## potassium dichloroargentate (space group Cmcm, #63)
hybrid DFT (HSE06) results
theoretical bandgap energy: 3.6 eV

## Mg3Sn2O7 (space group Cmc2_1, #36)
hybrid DFT (HSE06) results
theoretical bandgap energy: 4.2 eV

## Y4RhPd3 (space group Pmm2, #25)
DFT (r2SCAN) results
theoretical bandgap energy: 0.0 eV

## Ba2Sn2As2P (space group C2/m)
r2SCAN+rVV10 results
theoretical bandgap energy: 0.0 eV

## YSi2NbO8 (space group I-4m2, #119)
sX-LDA results
theoretical bandgap energy: 4.1 eV

## IrCu4Ag (space group P3m1, #156), +3% uniaxial strain along [11-20]
hybrid DFT (HSE06) results
theoretical bandgap energy: 0.0 eV

## cesium hexachlorotantalate (space group C2/c, #15)
hybrid DFT (HSE06) results
theoretical bandgap energy: 4.0 eV

## Mg3ZrCu4 (space group R-3m, #166), (10-10)-oriented surface, 6.4 Å film
DFT (PBEsol) results
theoretical bandgap energy: 0.0 eV

## ZnMo2O4 (space group Fd-3m, #227)
hybrid DFT (HSE06) results
theoretical bandgap energy: 2.5 eV

## Ta2WO8 (space group Pma2, #28)
DFT (r2SCAN) results
theoretical bandgap energy: 2.6 eV

## EuTa2O6 (space group P4/mmm, #123)
hybrid DFT (HSE06) results
theoretical bandgap energy: 0.5 eV

## Ba4SrFeTa2O12 (space group Cm, #8)
r2SCAN+U results
theoretical bandgap energy: 1.0 eV

## LaCrSi3 (space group P6_3/mmc, #194)
DFT (r2SCAN) results
theoretical bandgap energy: 0.0 eV

## Ni2Ag3Cu2 (space group C2/m)
TM results
theoretical bandgap energy: 0.0 eV

## Cs3TaTe2S2 (space group Pnma, #62)
r2SCAN+rVV10 results
theoretical bandgap energy: 2.3 eV

## copper(I) cyanide (space group P6mm, #183)
HSE06+D3 results
remark: doubtful: two programs disagree under rev-vdW-DF2
theoretical bandgap energy: 3.0 eV

## MgGa2Se2Te2 (space group P1, #1)
DD-RSH-CAM results
theoretical bandgap energy: 2.7 eV

## K3ReCl7 (space group Cm, #8)
hybrid DFT (HSE06) results
theoretical bandgap energy: 3.1 eV

## SnSi6C7 (space group Imm2, #44)
GW (G0W0@PBEsol) results
theoretical bandgap energy: 1.5 eV

## RuGe (space group P6_3/mmc, #194), started as NiAs type
HSEsol results
theoretical bandgap energy: 0.0 eV
measured: RuGe (B20 cubic, P213): band gap = 0.15 eV (ceramic, electrical resistivity)

## C12H8N2Se4 (space group P-1, #2)
optB88-vdW results
theoretical bandgap energy: 0.5 eV

## YNi3Ga2 (space group Cmmm, #65)
DFT (r2SCAN) results
theoretical bandgap energy: 0.0 eV

## TlB3O6 (space group C2, #5)
DFT (r2SCAN) results
theoretical bandgap energy: 2.3 eV

## LiSnN (space group P6_3mc, #186)
hybrid DFT (HSE06) results
theoretical bandgap energy: 1.4 eV

## Al2ScPd2 (space group C2/m, #12), on the lattice of Mg2ScPd2
DFT (PBEsol) results
theoretical bandgap energy: 0.0 eV

## ZrHSI (space group R3m)
hybrid DFT (HSE06) results
theoretical bandgap energy: 2.6 eV

## SrCaAu2Si2 (space group P-3m1)
hybrid DFT (HSE06) results
theoretical bandgap energy: 0.0 eV

## NbCr2InB4 (space group Pmmm, #47), on the lattice of VCr2InB4
vdW-DF2 results
theoretical bandgap energy: 0.0 eV

## Sm2CoMnO6 (space group P21/c)
r2SCAN+U results
remark: 4f levels left out
theoretical bandgap energy: 1.8 eV

## Fr3LaF6 (space group C2/m)
DFT (r2SCAN) results
theoretical bandgap energy: 6.0 eV

## ScTaRuIn (space group P4mm, #99), on the lattice of ScZrRuIn
DFT (r2SCAN) results
theoretical bandgap energy: 0.0 eV

## Zr10Sn3Sb3 (space group P-62m, #189)
DFT (r2SCAN) results
theoretical bandgap energy: 0.0 eV